Simulation summary

formula & symmetry & method & remark & net magnetization [μ_B/atom] & experimental value \\
\hline
rhombohedral Ni$_{3}$Co & #166 & r2SCAN meta-GGA & - & 0.98 & Ni3Co (alloy, Fm-3m): saturation moment per atom 0.9625 μB (magnetic induction) \\
monoclinic AlKTe$_{2}$ & #15 & r2SCAN+rVV10 & - & 0.00 & - \\
triclinic ordered K$_{0.5}$Na$_{0.5}$AsTe$_{2}$ & #1 & r2SCAN+rVV10 & - & 0.00 & - \\
CuHgI3 & C2221 & r2SCAN+rVV10 & - & 0.00 & - \\
monoclinic CuS$_{4}$ & #3 & DFT (PBE) & - & 0.00 & - \\
GdClF2 & Cmcm & r2SCAN meta-GGA & the magnetic order is undecided & 1.75 & - \\
PaRu & Cmcm & r2SCAN meta-GGA & - & 0.00 & - \\
orthorhombic BiTlMg & #62 & r2SCANh & - & 0.00 & - \\
orthorhombic ScBa$_{2}$F$_{7}$ & #71 & r2SCAN meta-GGA & - & 0.00 & - \\
monoclinic Ba$_{2}$CO$_{2}$F$_{4}$ & #12 & r2SCAN meta-GGA & - & 0.00 & - \\
orthorhombic NbHfP & #62 & r2SCAN meta-GGA & - & 0.00 & - \\
orthorhombic AlSbO$_{4}$ & #65 & r2SCAN meta-GGA & - & 0.00 & - \\
ScRh2Ge & I4/mmm & r2SCAN meta-GGA & - & 0.00 & - \\
orthorhombic RhCs$_{2}$O$_{3}$ & #71 & r2SCAN+rVV10 & - & 0.00 & - \\
hexagonal Ir$_{2}$Ru$_{2}$B$_{3}$ & #194 & r2SCAN meta-GGA & - & 0.00 & - \\
tetragonal PdNi$_{5}$Mn$_{2}$ & #139 & r2SCAN+rVV10 & - & 1.38 & - \\
orthorhombic Pt$_{3}$KSi & #63 & r2SCAN meta-GGA & - & 0.00 & - \\
tetragonal InCuNi$_{4}$Ge & #123 & r2SCAN meta-GGA & - & 0.00 & - \\
Zr2PbC & P63/mmc & r2SCAN+rVV10 & - & 0.00 & - \\
monoclinic Al$_{3}$CsF$_{10}$ & #12 & r2SCAN+rVV10 & - & 0.00 & - \\
Zr2N2Se & P-3m1 & HSE06+D3 & - & 0.00 & - \\
monoclinic Mn(OH)$_{3}$·H$_{2}$O & #7 & r2SCAN meta-GGA & - & 0.00 & - \\
cubic InNbTi$_{2}$ & #225 & r2SCAN+rVV10 & - & 0.00 & - \\
hexagonal NbLuNS & #186 & DFT (PBE) & - & 0.00 & - \\
trigonal Sn$_{2}$Ag$_{2}$Ca$_{2}$Te$_{5}$ & #156 & r2SCAN meta-GGA & - & 0.00 & - \\
defect chalcopyrite Ga$_{2}$CdSe$_{4}$ & - & HSE06 hybrid DFT & - & 0.00 & - \\
WPtIn4 & F222 & r2SCAN+rVV10 & - & 0.00 & - \\
LiBeF3 & Cc & r2SCAN+rVV10 & - & 0.00 & - \\
tetragonal Cu$_{9}$Tl$_{2}$Se$_{6}$ & #89 & r2SCAN meta-GGA & - & 0.00 & - \\
orthorhombic RhPdBa$_{2}$N$_{2}$ & #47 & r2SCAN meta-GGA & - & 0.00 & - \\
hexagonal CrWP$_{2}$ & #187 & r2SCAN meta-GGA & - & 0.00 & - \\
trigonal MgBr$_{2}$ & #164 & DFT (PBE) & - & 0.00 & - \\